Simulation summary

cubic NbBaS3 [Pm-3m] by r²SCAN → V/N 23.2 A^3/atom
trigonal BeTe [P-3m1] by LDA → V/N 22.3 A^3/atom
rhombohedral MoMg3O6 [R-3] by r2SCAN+rVV10 → V/N 10.7 A^3/atom
tetragonal TbBa5Te3 [P4/nmm] by r²SCAN → V/N 49.0 A^3/atom
monoclinic SnAt2 [C2/m] by rVV10 → V/N 43.8 A^3/atom
trigonal Zr3SnSSe7 [P3m1] by HSE06+D3(BJ) → V/N 23.7 A^3/atom
rhombohedral ordered Si0.5Sn0.5 [R-3m], +1% uniaxial strain along [0001] by MACE-MPA-0 (machine-learned potential) → V/N 27.1 A^3/atom
HfNiGa [P-62m], +1.5% biaxial strain in the (0001) plane by GGA-PBEsol → V/N 15.3 A^3/atom
tetragonal Mg2SrSi2 [I4/mmm] by vdW-DF → V/N 23.5 A^3/atom
HfCoAl2 [Cmcm] by r²SCAN → V/N 15.2 A^3/atom
rhombohedral W3PaRb2O12 [R-3m] by r²SCAN → V/N 16.3 A^3/atom
orthorhombic Ni2Nb [Cmcm], -0.8% biaxial strain in the (001) plane by SevenNet-0 (machine-learned potential) → V/N 13.0 A^3/atom
trigonal AlPtBiO6 [P-31c] by r²SCAN → V/N 11.1 A^3/atom
9R-BaRuO3 [R-3m], -1.6% uniaxial strain along [0001] by r2SCAN+SOC → V/N 13.6 A^3/atom [expt.: unstrained BaRuO3 (R-3m): volume 13.78 Å³/atom (diffraction)]
rhombohedral Ni4LaAs2 [R-3m] by r²SCAN → V/N 15.2 A^3/atom
La3Rh4Ge4 [Immm], +3% biaxial strain in the (001) plane by PET-OMAD-S (machine-learned potential) → V/N 20.3 A^3/atom